Computed values

compound, space group, case, method, remark, result, observed
gadolinium vanadium oxide Gd5V2O12, "C2, #5", "(100) surface, outermost layer 2 Gd, subsurface 4 O, from the bulk band edges", r2SCAN+U, -, E_vac − E_CBM 1.70 eV, -
O'3-NaNiO2, C2/m, -, HSE06, -, optical permittivity ε_opt 5.02; refraction index 2.24; birefringence δ 0.837; below-gap reflectance 0.147; electronic polarizability 5.38 Å³ per formula unit, -
Ca2ZnIn3, Pmm2, -, r2SCAN, -, R(450 nm) 50 %; R(550 nm) 62 %; R(633 nm) 69 %; R(650 nm) 70 %, -
Ra3AcB3O9, "R-3, #148", -, r2SCAN, -, density 6.87 g/cm^3; energy relative to competing phases 1 meV/atom; cohesive energy 6.30 eV per atom, -
SiTe, "Cmc2_1, #36", -, r2SCAN+D4, -, compression modulus 26 GPa, -
La2PN4, "Pnma, #62", -, r2SCAN, -, net magnetization 0.13 μ_B/atom, -
barium zirconium arsenide BaZrAs2, "P6_3/mmc, #194", -, PET-MAD-S 1.6 (machine-learned potential), -, mean atomic volume 26.9 Å³ per atom, -
KSbS2, "C2/c, #15", for T = 300 K, r2SCAN+rVV10, -, phonon frequency at which cumulative κ_lat reaches 50% of the total 33 cm⁻¹; phonon frequency at which cumulative κ_lat reaches 90% of the total 143 cm⁻¹, -
LiMnZrS4, Imma, -, r2SCAN, -, net magnetization 0.57 μ_B/atom, -
Zr6IrAs2, P-62m, -, r2SCAN, -, elastic stiffness C11 218 GPa; elastic stiffness C12 91.3 GPa; elastic stiffness C13 98.3 GPa; elastic stiffness C33 200 GPa; elastic stiffness C44 84.8 GPa, -
cesium strontium zinc sulfide Cs2SrZn2S4, "C2/m, #12", -, vdW-DF2, -, calculated minimum direct band gap 1.996 eV, -
VPO5, P4/nmm, "sheet, 1 layer", LDA, -, cleavage energy Ecl 0.45 J m-2, -
WCoB, Pnma, -, r2SCAN+SOC, "The undoped crystal's own electrons and holes change the coefficient by 10 μV/K or more up to 10²¹ per cm³ at 300 K, up to 10²¹ at 600 K and up to 10²¹ at 900 K, and the second set's often at heavier doping and lower temperature too. Those values, of which some even have their sign reversed, hang on the overlap, and on giving electrons and holes the same relaxation time. r2SCAN can close a real gap. HSE06 gives these bands no gap", "Sc (undoped, 300 K) 10 uV/K; Sc (undoped, 600 K) 10 uV/K; Sc (undoped, 900 K) 8 uV/K", -
TiGa3 on GaN(0001), -, -, r2SCAN, -, interfacial energy 0.56 J m-2, -
Y7Rh3, P63mc, -, r2SCAN, -, distance between the nearest yttrium and rhodium atoms 2.81 angstrom, -
intermetallic Sc6MgZn5, "Immm, #71", -, r2SCAN, -, E_form -0.34 eV per atom, -
KAu(NO3)4, P21/c, -, r2SCAN shifted to the HSE06 gap, -, refractive index in the long-wavelength limit 1.73; optical permittivity ε_opt 2.99; 589 nm refractive index 1.79; static electronic birefringence 0.131; birefringence at 589 nm 0.158; Abbe coefficient 17, -
magnesium chromium selenide MgCr2Se4, "Fd-3m, #227", for T = 600 K, r2SCAN, -, 100 × F_cubic/F_harmonic at classical thermal displacements 24; % of heat-carrying phonon scattering from 4ph processes 10; off-diagonal contribution to lattice thermal conductivity in percent 4, -
ZnIn2GeN4, "Pm, #6", -, MACE-MPA-0 (machine-learned potential), -, E_form -0.01 eV per atom, -
B2 ZnTb, -, -, r2SCAN, -, total magnetic moment without the 4f contribution 0.26 μB per formula unit; magnetization excluding 4f moments 0.068 T; percent spin polarization at the Fermi level excluding 4f moments 11, -
rutile SnO2, P42/mnm, -1.5% uniaxial strain along [110], r2SCAN, -, mean atomic volume 12.0 Å³ per atom, unstrained SnO2 (P42/mnm): volume = 11.91 Å³/atom (diffraction)
BaPd2GaSn, P4/nmm, -, r2SCAN, -, ρλ along the worst axis 28.5 ×10⁻¹⁶ Ω m², -
francium hydride FrH, "Pm-3m, #221", -, r2SCAN+SOC, -, r2SCAN-calculated gap including spin-orbit effects 2.89 eV, -
FeCdC2O6, "R-3, #148", -, PBEsol, -, E_form -1.31 eV per atom, -
chalcopyrite AlCuS2, -, -, WC, doubtful: it includes the strain energy of another functional's geometry, E_form -0.85 eV per atom, -
Cd4Te3S, Pmm2, "interstitial S, in the growth that favours it most", r2SCAN+rVV10 with HSE06 band edges, -, energy of formation for net charge +1 with the electron chemical potential at the VBM 1.44 eV; energy of formation for net charge 0 with the electron chemical potential at the VBM 1.42 eV; energy of formation for net charge -1 with the electron chemical potential at the VBM 3.44 eV; energy of formation for net charge -2 with the electron chemical potential at the VBM 4.59 eV, -
Pr3Cu3Sb4, I-43d, -, HSE06, 4f levels left out, calculated direct band gap 0.53 eV; calculated SOC-corrected band gap 0.35 eV; calculated smallest direct gap including spin–orbit coupling (SOC) 0.46 eV, -
corundum-type Ta2Mg4O9, -, "V_O center, Wyckoff 6f, x = 0.29, y = 0, z = 0.25", DD-RSH-CAM, further charges may be stable, "PL FWHM (300 K, hole capture, initial charge +1) 0.79 eV", -
Ba3SiS5, "Pnma, #62", -, r2SCAN+SOC, -, spin splitting ΔEVB 0.00 meV; valence-band spin-splitting constant 0.00 eV Å; energy separation of the spin-split conduction bands 0.00 meV; spin-splitting strength α in the conduction band 0.00 eV Å, -
Al2FeTeO8, "Cmmm, #65", for T = 300 K, r2SCAN+U, -, upper cut-off frequency enclosing 50% of the integrated spectral thermal conductivity κ(ω) for 100 nm grains 173 cm⁻¹; upper cut-off frequency enclosing 90% of the integrated spectral thermal conductivity κ(ω) for 100 nm grains 410 cm⁻¹, -
barium ruthenium oxide Ba2RuO5, "P4/mmm, #123", -, r2SCAN, -, T_ord (mean field) 179 K; magnon bandwidth W 55 meV, -
rhombohedral AlF3 (10-14) grown on cubic FeCo (110), -, -, r2SCAN+rVV10, this method missed its lab check, zero-frequency relative permittivity of the film in the normal direction 4.99, -